compound, source, conventional cell volume
"SrV2P2O10 (face-centered orthorhombic, Fdd2, 120 atoms per cell, powder X-ray diffraction)", measured, "1378 Å³, or 11.48 Å³ per atom"
"C8H7IO (Cc, Z = 4, 173 K, diffraction)", measured, "802.3 Å³, or 11.80 Å³ per atom"